DFT results

Crystal & Space group & Case & Theory & Remark & Result & expt. \\
\hline
monoclinic Li$_{3}$VSiO$_{4}$(CO$_{3}$) & #11 & - & r2SCAN+U & - & energy above the convex hull 46 meV atom⁻¹; density 2.84 g cm⁻³ & - \\
triclinic RbTlCuBr$_{6}$ & #1 & - & r2SCAN+rVV10 shifted to the HSE06 gap & - & calculated absorption onset relative to the band gap 0.00 eV; threshold energy for direct absorption of 10 per micrometer 2.06 eV; ideal solar cell efficiency η (thickness L = 0.5 μm, direct absorption) 20.0 % & - \\
TaFeP & Pnma & - & r2SCAN with spin–orbit coupling & The undoped crystal's own electrons and holes change the coefficient by 10 μV/K or more up to 10²¹ per cm³ at 300 K, up to 10²¹ at 600 K and up to 10²¹ at 900 K, and the second set's often at heavier doping and lower temperature too. Those values, of which some even have their sign reversed, hang on the overlap, and on giving electrons and holes the same relaxation time. r2SCAN can close a real gap. HSE06 gives these bands no gap & undoped Seebeck coefficient at room temperature in the density-of-states scattering model -3 μV K⁻¹; undoped Seebeck coefficient at 600 K in the density-of-states scattering model -6 μV K⁻¹; undoped Seebeck coefficient at 900 K in the density-of-states scattering model -6 μV K⁻¹ & - \\
monoclinic Sr$_{2}$DyNbO$_{6}$ & #14 & Dy$_\text{Sr}$, in the growth that favours it most & r2SCAN with HSE06 band edges & further charges may be stable & E$_{form}$ (E$_{F}$ at midgap) -0.93 eV & - \\
rhombohedral RbSmS$_{2}$ & #166 & - & r2SCAN+rVV10 shifted to the HSE06 gap & - & refractive index at 589 nm (E ⊥ c) 2.30; real part of the refractive index for E ∥ c at 589 nm 2.17 & - \\
rhombohedral Li$_{2}$Ba$_{2}$UO$_{6}$ & #166 & - & HSE & - & calculated energy band gap 4.2 eV & - \\
trigonal MgCd$_{2}$S$_{3}$ & #164 & - & HSE & - & calculated energy band gap 1.9 eV & - \\
tetragonal Gd$_{2}$Ag & #139 & - & r²SCAN & - & Gd 5d projected DOS at the Fermi level (states/eV per Gd atom) 0.67; Gd 4f projected DOS at the Fermi level (states/eV per Gd atom) 0.046; Ag 4d projected DOS at the Fermi level (states/eV per Ag atom) 0.051 & - \\
orthorhombic Sr$_{5}$MnFe$_{4}$O$_{10}$ & #65 & - & r2SCAN+U & - & saturation magnetic polarisation J$_{s}$ 0.17 T; DOS spin polarization at E$_{F}$ -79 % & - \\
melt-quenched amorphous HfMgSrO$_{x}$N$_{y}$ (Hf:Mg:Sr = 65:27:8, O:N = 94:6) & - & - & r2SCAN+rVV10 & a learned potential made the glass & Cahill-Pohl lower limit to the thermal conductivity at room temperature 0.90 W/(m·K); high-temperature limit of the Cahill-Pohl minimum thermal conductivity 1.0 W/(m·K); P-wave velocity V$_{P}$ 4.78 km/s; transverse sound velocity v$_{t}$ 2.52 km/s & - \\
hexagonal MoVTe$_{4}$ & #187 & - & rVV10 & - & lowest zone-centre optic mode frequency (negative when imaginary) 21.85 1/cm & - \\
triclinic C$_{18}$H$_{24}$O$_{2}$ & #2 & - & r2SCAN+rVV10 & - & energy above the convex hull 119 meV atom⁻¹; atomization energy per atom 4.73 eV per atom; density 1.28 g cm⁻³ & - \\
MgHfCu4 & F-43m & - & r²SCAN & - & density 8.96 g cm⁻³; energy relative to the most stable decomposition products 8 meV atom⁻¹; atomization energy per atom 4.09 eV per atom; D(E$_{F}$) 0.28 per eV per atom & - \\
hexagonal Pu$_{3}$PtIn$_{3}$Ge$_{2}$ & #189 & - & r²SCAN & - & ρ × λ (worst axis) 92.2 ×10⁻¹⁶ Ω m²; current spin polarization 45 % & - \\
tetragonal ZrRhIn$_{2}$ & #139 & - & r²SCAN & - & Zr 4d projected DOS at the Fermi level (states/eV per Zr atom) 0.89; Rh 4d projected DOS at the Fermi level (states/eV per Rh atom) 1.02; In 5s projected DOS at the Fermi level (states/eV per In atom) 0.043; In 5p projected DOS at the Fermi level (states/eV per In atom) 0.26 & - \\
Al2Se3 & Cc & Al vacancy, site 4a at 0.16 0.4 0.49, in the growth that favours it most & r2SCAN with HSE06 band edges & further charges may be stable & formation energy at the VBM for charge state -3 4.80 eV & - \\
rhombohedral TaTiNbW$_{4}$Cr & #166 & R-3m order with 100% unlike pairs & HSE & doubtful: it includes the strain energy of another functional's geometry & E$_{form}$ 0.2 eV per atom & - \\
Ba2MnSbO6 & I4/mmm & - & r2SCAN+U & - & magnetization M 0.4 Bohr magnetons per atom & - \\
Pd3AlTaSe4 & P-43m & - & r²SCAN & - & density 7.32 g cm⁻³; energy relative to the most stable decomposition products 430 meV atom⁻¹; atomization energy per atom 4.11 eV per atom & - \\
CsMn2SnBr8 & P-3 & - & r2SCAN+U+rVV10 & - & EFG tensor eigenvalue V$_{zz}$ for Cs 3.09 ×10²¹ V/m²; Cs-site field-gradient asymmetry parameter 0.00; modulus of the cesium nuclear quadrupole coupling e²Qq/h 0.257 MHz; highest NQR transition frequency for Cs 0.055 MHz; EFG tensor eigenvalue V$_{zz}$ for Mn -2.72 ×10²¹ V/m²; Mn-site field-gradient asymmetry parameter 0.00 & - \\
monoclinic K$_{2}$CaUS$_{4}$ & #10 & - & r2SCAN+rVV10 & - & electron DOS effective mass 2.8 m₀; effective density of states for electrons at room temperature 1.1e+20 cm^-3; gap to the next-higher conduction band in the same spin channel 0.15 eV; opposite-spin CB edge relative to the overall CB minimum 0.85 eV; m$_{h}$ 2.0 m₀; m*$_{DOS}$,h 3.0 m₀ & - \\
3R β-CuCNS & #160 & - & r²SCAN & without LO-TO splitting & maximum zone-center phonon frequency (no LO-TO splitting) 2230 1/cm & highest zone-centre phonon = 2173 cm⁻¹ (3-layer polytype, powder, Raman) \\
Pb3O4 & P42/mbc & - & vdW-DF3-opt2 & - & cell length a 8.884 angstrom; cell length c 6.706 angstrom & a = 8.788, c = 6.551 Å \\
orthorhombic ZnSiN$_{2}$ & - & (210) surface plane & r²SCAN & - & surface energy σ 2.2 J/m2 & - \\